Compound & Space group & System & Method & Remark & Result & experimental value \\
\hline
Bi2Pd & I4/mmm & - & DFT-LDA & - & cell volume per atom 23.6 Å³ per atom & volume = 24.46 Å³/atom (diffraction) \\
LiAsO2 & Iba2 & - & r2SCAN meta-GGA & - & optical permittivity ε$_{opt}$ 3.05; lowest Γ-point optical vibrational wavenumber 61 cm-1; maximum phonon frequency ω$_{max}$ at Γ (with NAC) 853 cm-1 & - \\
B20 PtAl & P2$_1$3 & - & PET-OMat-S (machine-learned potential) & - & cell volume per atom 14.8 Å³ per atom & - \\
2H-silicon carbide & - & under 1.5 GPa & DFT (PBEsol) & - & lowest zone-center optical phonon frequency (negative if imaginary) 251.8 cm-1; Tr(κ$_L$)/3 at 300 K 519.5 W/(m·K); lattice thermal conductivity perpendicular to the c axis at 300 K 544.0 W/(m·K); lattice thermal conductivity in the c direction at 300 K 470.6 W/(m·K); average lattice thermal conductivity of the isotopically pure crystal at 300 K 590.3 W/(m·K) & SiC (4H, P63mc) at ambient pressure: thermal conductivity = 345 W/(m K) (single crystal, along c, 300 K, semi-insulating); SiC (hexagonal (listed as wurtzite), P63mc) at ambient pressure: thermal conductivity = 4.9 W/(cm K); SiC (α, P63mc) at ambient pressure: thermal conductivity = 490 W/(m K) (in the basal plane) \\
Ca$_2$PH & P3m1 & - & DFT (PBE) & - & CBM effective mass 1.17 m_0 & - \\
cubic lithium bismuthide & - & - & r2SCAN meta-GGA & doubtful & computed direct gap E$_g$,dir 1.717 eV & - \\
Ba2OSe & P4/nmm & - & r2SCAN meta-GGA & - & cell volume per atom 29.6 Å³ per atom & - \\
InSbSe$_2$ & R3m & - & r2SCAN meta-GGA & - & net magnetization 0.00 μB/atom & - \\